Calculated properties

Within HSE06@PBE, Zn2HgSSe2 (I-4m2, tetragonal) is found to have a calculated min. direct gap of 1.380 eV.
zinc-blende Si0.5Ge0.5 (+1% equibiaxial strain in (001)) was studied in DFT (PBEsol), where its directional harmonic mean hole mass ⟨1/m_h*⟩⁻¹ equals 0.136 m0, its G_Hill equals 56.62 GPa, its VRH Young's modulus equals 136.3 GPa, its strain energy per atom equals 1.936 meV/atom and its mean in-plane normal stress in the tension-positive convention equals 1.488 GPa.
Nb2HfC (P6_3/mmc, hexagonal) was studied in WC (remark: doubtful: it includes the strain energy of another functional's geometry), where its ΔH_f equals -0.34 eV atom⁻¹.
SrPbF6 (P4_2/mcm, tetragonal) was studied in r2SCAN meta-GGA, where its ΔH_f equals -2.93 eV atom⁻¹.
Ti (Im-3m, cubic) was studied in r2SCAN meta-GGA, where its average volume per atom equals 17.2 Å^3/atom. In experiments on it, the volume is 17.68 Å³/atom (298 K, diffraction).
Within HSE06 hybrid DFT, ZnMo2Re2S8 (Imm2, orthorhombic) is found to have a calculated bandgap energy of 1.97 eV.
CoAs2 (Pbca, orthorhombic) was studied in r2SCAN meta-GGA, where its crystallographic density D_x equals 7.59 g/cc, its decomposition energy ΔE_d (compound minus competing phases) equals 35 meV/atom and its cohesive energy E_c equals 3.73 eV atom⁻¹. Experimentally, CoAs2 (P21/c) has a density of 7.4 g/cm³.
CaPt5 (P6/mmm, hexagonal) was studied in r2SCAN meta-GGA, where its electronic DOS in a window of about ±0.2 eV centered on the Fermi energy equals 0.549 states/eV per atom.
ZB InP (+0.75% [001] uniaxial strain) was studied in GFN1-xTB (tight binding), where its strain energy per atom equals 0.225 meV/atom and its stress along the uniaxial loading direction (positive for tension) equals 0.356 GPa.
Within DFT (PBEsol), SrNi2As2 (I4/mmm, tetragonal) is found to have an electronic DOS in a window of about ±0.2 eV centered on the Fermi energy of 0.534 states/eV per atom.
Within r2SCAN meta-GGA, NaNb3O6 (P6_322, hexagonal) is found to have an average volume per atom of 13.6 Å^3/atom.
SnO, doped with 10^15.8 cm⁻³ Li, grown at 400 °C with anion share 1 and 10^−2.5 bar of hydrogen, annealed at 275 °C was studied in VASP (PBEsol with hybrid band edges) (remark: hydrogen from H2 or its compound with the anion, whichever gives it the lower chemical potential; an upper limit), where its log₁₀ of the charge carried by compensating defects in e per cm³ equals 12.
Within r2SCAN meta-GGA, Na2Dy3O(BO3)3 (Cm, monoclinic) is found to have an average volume per atom of 12.2 Å^3/atom.
Within PET-MAD-S 1.6 (machine-learned potential), a 2D sheet of Bi2Te2Se (under an in-plane biaxial strain of +0.8%) is found to have a lowest optical phonon frequency at Γ (imaginary shown as negative) of 32.57 cm⁻¹.
PaN2 (Fm-3m, cubic) was studied in anisotropic Eliashberg theory in PBEsol, where its critical temperature within the anisotropic Migdal–Eliashberg formalism equals 1.4 K.
Within phonons alone in PBEsol, at 300 K, Ti3InC2 (R3m, rhombohedral) is found to have an electron mean free path at 300 K of 20.4 nm.
A neutral antimony antisite on the phosphorus site (next to 5 In) in In2AlP2Sb (I4mm, tetragonal) (calculated in a cell of 30 atoms) was studied in r2SCAN+D3(BJ)+SOC, where its electronic DOS in a window of about ±0.4 eV centered on the Fermi energy equals 0.266 states/eV per atom.
TaMo3 (Cmmm, orthorhombic) was studied in r2SCAN meta-GGA, where its electronic DOS in a window of about ±0.2 eV centered on the Fermi energy equals 0.440 states/eV per atom, its avg. Fermi velocity v_F equals 7.305 10⁵ m/s, its direction-averaged Drude plasma frequency equals 7.033 eV and its ρ_0λ averaged over transport directions equals 9.046 10⁻¹⁶ Ω m².
Within DFT (PBEsol), InGaP2 (P3m1) is found to have a c13 of 36.87 GPa, a c33 of 159.0 GPa, a c44 of 32.53 GPa, a Poisson's ratio (Hill) of 0.271, a calculated Vickers hardness (empirical relation) of 5.945 GPa and a v_L (polycrystal) of 5.273 km/s.
Within PBE0@PBE, SiC (P3m1, trigonal) (+1.5% equibiaxial strain in (0001)) is found to have a calculated bandgap energy of 2.23 eV. In experiments on unstrained SiC (phase not stated), the band gap is 2.3 eV (298 K, one of two polymorphs).
Sc2Mn3Rh (Cmcm, orthorhombic) was studied in r2SCAN meta-GGA, where its crystallographic density D_x equals 6.00 g/cc, its decomposition energy ΔE_d (compound minus competing phases) equals 19 meV/atom, its cohesive energy E_c equals 4.28 eV atom⁻¹ and its Fermi-level density of states equals 0.77 per eV per atom.
Within r2SCAN meta-GGA, EuRhB (P4/nmm, tetragonal) is found to have a ΔH_f of -0.54 eV atom⁻¹.
A 2D sheet of BiSbS3 (R3m, rhombohedral) (2L) was studied in PBE+D3(BJ), where its cleavage energy equals 0.36 J/m².
Within r2SCAN meta-GGA, BeGeN2 (Pna2_1, orthorhombic) is found to have a net magnetization of 0.00 μB/atom.
Within r2SCAN+rVV10, K2SbI6 (P21/c) is found to have a ΔH_f of -0.90 eV atom⁻¹.
Within r2SCAN meta-GGA, KCuO2 (Cmcm, orthorhombic) is found to have a crystallographic density D_x of 3.24 g/cc, a decomposition energy ΔE_d (compound minus competing phases) of -82 meV/atom and a cohesive energy E_c of 3.77 eV atom⁻¹.
Within DFT (PBEsol), D022 TaAl3 is found to have an avg. Fermi velocity v_F of 3.540 10⁵ m/s.
Within r2SCAN meta-GGA, Os (P63/mmc) (+1.6% biaxial strain in the (0001) plane, other dimensions held) is found to have a room-temperature resistivity of 8.7 μΩ-cm. Experimentally, unstrained Os (P63/mmc) has a resistivity of 9.09 μΩ cm (273 K).
Mg3S2Se (I-4m2, tetragonal) was studied in mBJ, where its conduction-band effective mass equals 0.32 m0.
MgHg2 (Pnma, orthorhombic) was studied in r2SCAN meta-GGA, where its crystallographic density D_x equals 10.77 g/cc, its decomposition energy ΔE_d (compound minus competing phases) equals 30 meV/atom, its cohesive energy E_c equals 1.00 eV atom⁻¹ and its Fermi-level density of states equals 0.35 per eV per atom.
NaNbO2 (P6_3/mmc, hexagonal) was studied in DFT (PBE), where its net magnetization equals 0.00 μB/atom.
HgW2S4 (P-6m2) was studied in r2SCAN+rVV10, where its ΔH_f equals -0.72 eV atom⁻¹.